[HSEsol] Cr2AlC MAX phase in P63/mmc: elastic constant C33 = 261 GPa, elastic constant C44 = 128 GPa, elastic constant C66 = 126 GPa
[DFT (PBEsol)] tetragonal Al3CuNiRu in P4mm: elastic constant C33 = 227.2 GPa, elastic constant C44 = 114.8 GPa, Poisson's ratio (Hill average) = 0.281, longitudinal speed of sound in a polycrystal = 6.523 km/s, transverse speed of sound in a polycrystal = 3.602 km/s, elastic Debye temperature = 512.8 K
[HSE06 hybrid DFT] tetragonal ZnIr4Ca2Si3 in P-4m2: elastic constant C33 = 230.5 GPa, elastic constant C44 = 50.18 GPa, Poisson's ratio (Hill average) = 0.336, longitudinal speed of sound in a polycrystal = 4.954 km/s, transverse speed of sound in a polycrystal = 2.460 km/s, elastic Debye temperature = 320.7 K
[LAK] bcc V: elastic constant C33 = 215 GPa, elastic constant C44 = 61.7 GPa, elastic constant C66 = 61.7 GPa [measured: C44 = 42.6 GPa (single crystal, 300 K)]
[rev-vdW-DF2] tetragonal Cs4TeHI in I4mm: elastic constant C33 = 21.19 GPa, elastic constant C44 = 3.68 GPa, Poisson's ratio (Hill average) = 0.309, longitudinal speed of sound in a polycrystal = 2.173 km/s, transverse speed of sound in a polycrystal = 1.142 km/s, elastic Debye temperature = 105.3 K
[DFT (PBE)] monoclinic CePO4: elastic constant C33 = 145 GPa, elastic constant C44 = 45.8 GPa, elastic constant C66 = 42.7 GPa
[DFT (PBEsol)] hexagonal AlAuSc in P-62m: elastic constant C33 = 130.6 GPa, elastic constant C44 = 84.63 GPa, Poisson's ratio (Hill average) = 0.285, longitudinal speed of sound in a polycrystal = 4.865 km/s, transverse speed of sound in a polycrystal = 2.669 km/s, elastic Debye temperature = 337.8 K
[r2SCAN meta-GGA] hexagonal TlLaSeTe in P-6m2, fixed YTlSeTe cell: elastic constant C33 = 80.91 GPa, elastic constant C44 = 28.47 GPa, Poisson's ratio (Hill average) = 0.312, longitudinal speed of sound in a polycrystal = 3.310 km/s, transverse speed of sound in a polycrystal = 1.730 km/s, elastic Debye temperature = 181.6 K
[HSE06 hybrid DFT] rhombohedral MoTi4 in R-3m: elastic constant C33 = 266.1 GPa, elastic constant C44 = 45.40 GPa, Poisson's ratio (Hill average) = 0.341, longitudinal speed of sound in a polycrystal = 6.071 km/s, transverse speed of sound in a polycrystal = 2.979 km/s, elastic Debye temperature = 390.6 K [measured: Ti0.8Mo0.2 (alloy, bcc (β), Im-3m): Debye temperature = 305 K (calorimetric, low-temperature specific heat)]
[DFT (PBEsol)] LaZrSbO6 in P312: elastic constant C33 = 145.8 GPa, elastic constant C44 = 56.59 GPa, Poisson's ratio (Hill average) = 0.325, longitudinal speed of sound in a polycrystal = 5.969 km/s, transverse speed of sound in a polycrystal = 3.040 km/s, elastic Debye temperature = 417.1 K
[vdW-DF2] alpha-NbO2: elastic constant C33 = 322 GPa, elastic constant C44 = 85.9 GPa, elastic constant C66 = 53.1 GPa [measured: C33 = 388 GPa (single crystal, 293 K), C44 = 94 GPa (low-temperature phase (distorted rutile), single crystal, low temperature), C66 = 57 GPa (single crystal, 293 K)]
[DFT (PBEsol)] trigonal NbTa4HfC6 in P3m1: elastic constant C33 = 574.1 GPa, elastic constant C44 = 263.8 GPa, Poisson's ratio (Hill average) = 0.216, longitudinal speed of sound in a polycrystal = 6.874 km/s, transverse speed of sound in a polycrystal = 4.138 km/s, elastic Debye temperature = 609.9 K
[DFT (PBEsol)] tetragonal ZnRuZr2 in P4/mmm: elastic constant C33 = 179.4 GPa, elastic constant C44 = 56.70 GPa, Drude plasma energy (mean over directions) = 3.424 eV, Drude plasma energy (in the basal plane) = 3.435 eV, Drude plasma energy (along c) = 3.402 eV, resistivity times mean free path, ρλ (mean over directions) = 19.62 10⁻¹⁶ Ω m²
[HSE06 hybrid DFT] Ti4AgAl3 in I4/mmm: elastic constant C33 = 177.3 GPa, elastic constant C44 = 102.6 GPa, Poisson's ratio (Hill average) = 0.290, longitudinal speed of sound in a polycrystal = 6.418 km/s, transverse speed of sound in a polycrystal = 3.488 km/s, elastic Debye temperature = 458.1 K
[PBE0] cadmoselite (CdSe): elastic constant C33 = 82.0 GPa, elastic constant C44 = 14.2 GPa, elastic constant C66 = 15.8 GPa [measured: C33 = 84.3 GPa (hexagonal, single crystal, 298 K), C44 = 13 GPa, C66 = 14.45 GPa (single crystal, 298 K)]
[r2SCAN meta-GGA] rhombohedral Mg3CdO4 in R-3m: elastic constant C33 = 334.1 GPa, elastic constant C44 = 86.44 GPa, Poisson's ratio (Hill average) = 0.244, longitudinal speed of sound in a polycrystal = 7.585 km/s, transverse speed of sound in a polycrystal = 4.415 km/s, elastic Debye temperature = 671.8 K